First-principles data

| compound | symmetry | functional | result | experimental value |
|---|---|---|---|---|
| β-Si3N4 | P63/m | GW (G₀W₀@r2SCAN) | calculated minimum direct energy gap 6.98 eV; renormalisation factor Z at the valence-band maximum 0.81; Z(CBM) 0.85 | Si3N4 (cubic spinel, Fd-3m): band gap 4.8 eV (powder, soft X-ray absorption and emission spectroscopy) |
| monoclinic Mg6Se5S | C2/m, monoclinic | HSE06 | calculated minimum direct energy gap 2.88 eV; calculated band-gap energy (incl. SOC) 2.64 eV; calculated E_g^dir (with SOC) 2.87 eV | - |